[r2SCAN+rVV10] Pb2La5Sb (space group Pbam), without spin polarization: cell volume per atom = 34.5 Å^3/atom
[MACE-MPA-0 (machine-learned potential)] strontium stannate (space group Imma), under uniaxial strain of +3.6% in the [010] direction: cell volume per atom = 14.0 Å^3/atom; vs measured: unstrained SrSnO3 (Pnma): volume = 13.13 Å³/atom (diffraction)
[r2SCAN] SnAu2Mg8 (space group Cm): cell volume per atom = 20.6 Å^3/atom
[GFN1-xTB (tight binding)] ordered In0.5Ga0.5P (space group P3m1), (0001) biaxial strain, ε = -4.5%: cell volume per atom = 22.6 Å^3/atom
[PBEsol] W2NbTiC3 (space group Cm): cell volume per atom = 11.4 Å^3/atom
[HSE06] Mo2ZrN (space group Cmmm): cell volume per atom = 14.5 Å^3/atom
[GFN1-xTB (tight binding)] Al5In2P3As4 (space group R3m), pressure: 3 GPa: cell volume per atom = 21.9 Å^3/atom
[r2SCAN+D3(BJ)] Lu2Br5 (space group P21/m), under uniaxial strain of +3% in the [010] direction: cell volume per atom = 28.4 Å^3/atom
[LAK] Hg3AsS4Br (space group P63mc): cell volume per atom = 27.4 Å^3/atom
[r2SCAN] Ni23Y6 (space group Fm-3m): cell volume per atom = 13.8 Å^3/atom
[GFN1-xTB (tight binding)] silicon (space group Ia-3), under uniaxial strain of +3% in the [110] direction: cell volume per atom = 20.5 Å^3/atom; vs measured: unstrained Si (Ia-3): volume = 18.26 Å³/atom (diffraction)
[HSE06] RuCs2F2Br4 (space group I4/mmm): cell volume per atom = 34.2 Å^3/atom